Q: What does r2SCAN+U give for Ba3Sr5Cu4Co4O24 in Cm?
A: The V/N is 11.8 Å^3/atom.

Task: estimate the rev-vdW-DF2 result for ordered In<sub>0.5</sub>Ga<sub>0.5</sub>S in R3m, No. 160 (biaxial ε<sub>∥</sub> = -2%, (0001) plane).
Answer: V/N 23.5 Å^3/atom

Task: estimate the PET-MAD-S 1.6+D3(BJ) (machine-learned potential) result for rock-salt barium telluride in Fm-3m, No. 225 (biaxial ε<sub>∥</sub> = +1.5%, (001) plane).
Answer: V/N 44.0 Å^3/atom
In experiments on unstrained BaTe (Fm-3m), the volume is 42.62 Å³/atom (diffraction).

Q: What does r2SCAN meta-GGA give for lanthanum hafnium rhodium arsenide (La<sub>2</sub>HfRh<sub>3</sub>As<sub>4</sub>) in P-4m2, No. 115?
A: The V/N is 19.7 Å^3/atom.

Q: What does r2SCAN meta-GGA give for La2Pt4GaAs3 in P-4m2?
A: The V/N is 19.6 Å^3/atom.

Task: estimate the r2SCAN meta-GGA result for CdBiAs in P3m1.
Answer: V/N 26.5 Å^3/atom

Q: What does r2SCAN meta-GGA give for Cr3WB4 in Pc?
A: The V/N is 8.8 Å^3/atom.

Q: What does r2SCAN meta-GGA give for the Pd-Cu-Zn compound PdCu<sub>2</sub>Zn<sub>3</sub> in P4/mmm, No. 123?
A: The V/N is 13.0 Å^3/atom.